Computed values

Within r2SCAN+U, CaY3Mn4O12 [Pm, #6] (calculated at 300 K) is found to have a 50% quantile of the κ_L-weighted phonon frequency distribution for a 100 nm grain size of 89 1/cm and a 90% quantile of the κ_L-weighted phonon frequency distribution for a 100 nm grain size of 326 1/cm.

Y6Zr21C26 [Fm-3m, #225] was studied in DFT-PBEsol (remark: the magnetic order is undecided), where its maximum on-site magnetic moment equals 0.02 μB, its saturation magnetic polarisation J_s equals 0.01 T and its magnitude of the spin polarisation of the Fermi-level density of states equals 15 %.

LaY2Se3 [Immm, #71] was studied in r2SCAN+rVV10, where its volume equals 25.1 Å^3/atom.

Within DFT-r2SCAN, the (100) surface of ScV2Al20 [Fd-3m] (ending in Sc (out of ScAl4) over 4 Al and, on the other side, ending in 2 Al over 4 Al (out of ScAl4) and 2 Al) is found to have an average surface formation energy of 1.19 J/m^2 and an average tensile surface stress (τ_11 + τ_22)/2 of 2.7 N/m.

As incorporated on the Ge sublattice (next to 3 Si and 1 Sn) in SnSi5Ge6 [P2, #3] (1 of 12 replaced) was studied in DFT-HSE06 (remark: doubtful: it includes the strain energy of another functional's geometry), where its substitution energy equals 0.63 eV.

InP4N7 [Pmn21, #31] (calculated at 600 K) was studied in DFT-r2SCAN, where its 50% quantile of the κ_L-weighted phonon frequency distribution for a 100 nm grain size equals 254 1/cm and its 90% quantile of the κ_L-weighted phonon frequency distribution for a 100 nm grain size equals 532 1/cm.

Within r2SCAN+rVV10, C6H6N2O4 [Pc, #7] is found to have a conduction-band density-of-states effective mass of 13 m₀, an effective density of states in the conduction band at 300 K of 1.2e+21 per cm³, an energy difference between the first and second conduction bands of 0.00 eV, an effective hole mass of 10 m₀, a hole density-of-states effective mass of 10 m₀ and a N_v at 300 K of 8.4e+20 per cm³.

CuWO4 [P-1, #2] was studied in DFT-HSE06, where its ε_∞ equals 3.78, its RI equals 1.95, its linear birefringence equals 0.169, its below-gap reflectance equals 0.103 and its electronic polarizability volume equals 9.79 Å³ per formula unit.

Within DFT-r2SCAN, BaNi4Sn12 [Im-3, #204] is found to have a shear modulus of 25.8 GPa, a modulus of elasticity of 69.2 GPa, a Poisson's ratio of 0.34, a volumetric mass density of 7.52 g/cm^3, a hydrostatic bulk modulus of 72.9 GPa and a universal anisotropy index A^U of 1.6.

Within M11, CuCd2GaS4 [Pmn21] is found to have a theoretical minimum direct band gap of 6.881 eV and an optical transition energy (median) of 12.32 eV.

Within DFT-r2SCAN, CuMnS2 [Cm, #8] is found to have a Cu–S nearest-neighbor distance of 2.23 Å and a Mn–S nearest-neighbor distance of 2.27 Å.

In the lab, LiO (P63/mmc) shows an optical gap of 3.0 eV (powder, 295 K, UV/Vis diffuse reflectance). Within GLLB-SC, hexagonal LiO is found to have a theoretical band gap of 4.41 eV.

Within SCAN, CaRu2GeP [I4mm, #107] is found to have a formation energy of -0.82 eV per atom.

Within DFT-r2SCAN, YAg2 [I4/mmm] is found to have a mean phonon frequency ⟨ω⟩ for Y atoms of 140 1/cm and a mean phonon frequency ⟨ω⟩ for Ag atoms of 91 1/cm.

Within r2SCAN+U, SrW2O6 [C2/m, #12] is found to have a stiffness coefficient c44 of 35.9 GPa, a stiffness coefficient c55 of 39.7 GPa, a stiffness coefficient c66 of 56.4 GPa, a stiffness coefficient c15 of -16.8 GPa, a stiffness coefficient c25 of 10.1 GPa and a stiffness coefficient c35 of 0.6 GPa.

Within r2SCAN+rVV10, C24H27NO6 [P1, #1] is found to have a m_e* along a of 1.8 m₀.

CuTl3Sb2Te2 [P-4m2, #115] was studied in DFT-PBEsol, where its lowest optical phonon frequency at Γ (imaginary shown as negative) equals 16.87 1/cm.

Within r2SCAN with HSE06 band edges, N on P's site in Ag2Cd3P10 [R3m] (site 9b at 0.18 0.82 0.24, in the growth that favours it most) is found to have a charge-state +2 formation energy (E_F at the VB maximum) of 2.43 eV, a charge-state 0 formation energy (E_F at the VB maximum) of 1.63 eV, a charge-state -1 formation energy (E_F at the VB maximum) of 3.42 eV and a charge-state -2 formation energy (E_F at the VB maximum) of 5.41 eV.

P21/m In6S7(001) on Pnma MoO3(100) was studied in r2SCAN+rVV10 with HSE06 band edges, where its valence band lineup (In6S7 measured from MoO3) equals 2.82 eV and its conduction band lineup (In6S7 measured from MoO3) equals 0.33 eV.

Within r2SCAN+rVV10, C11H13N3O9Zn [P-1, #2] is found to have a stiffness coefficient c44 of 11.6 GPa, a stiffness coefficient c55 of 6.3 GPa, a stiffness coefficient c66 of 14.2 GPa, a stiffness coefficient c14 of -0.7 GPa, a stiffness coefficient c15 of -2.8 GPa and a stiffness coefficient c16 of -5.0 GPa.

Within DFT-r2SCAN, Ag2PS3 [P21/c, #14] is found to have a hole mass along the b-axis of 3.1 m₀, a hole mass along the a-axis of 4.0 m₀ and an out-of-plane hole effective mass (⊥ ab) of 43 m₀.

Sr3Cu2O7 [I4/mmm, #139] was studied in DFT-HSE06, where its maximum magnitude of the atomic-sphere moment μ(Cu) equals 0.21 μB.

Within DFT-r2SCAN, Hf4Ru5Al [P4/mmm, #123] is found to have a real part of the relative permittivity at 633 nm of 7.7 and an Im(ε) at 633 nm of 21.

In experiments on unstrained Mn3Si (DO3, Fm-3m), the ordered moment is 1.72 μB (for Mn, B site). Heusler-type Mn3Si ([111] axis strained uniaxially by -1%) was studied in v2-sregTM, where its near-Fermi-level density of states (DOS, window half-width ≈ 0.2 eV) equals 0.570 states/eV per atom, its average Fermi velocity equals 2.406 10⁵ m/s, its spin polarization around the Fermi energy equals -55.50 % and its largest single-site spin moment (m_max) equals 1.470 μB.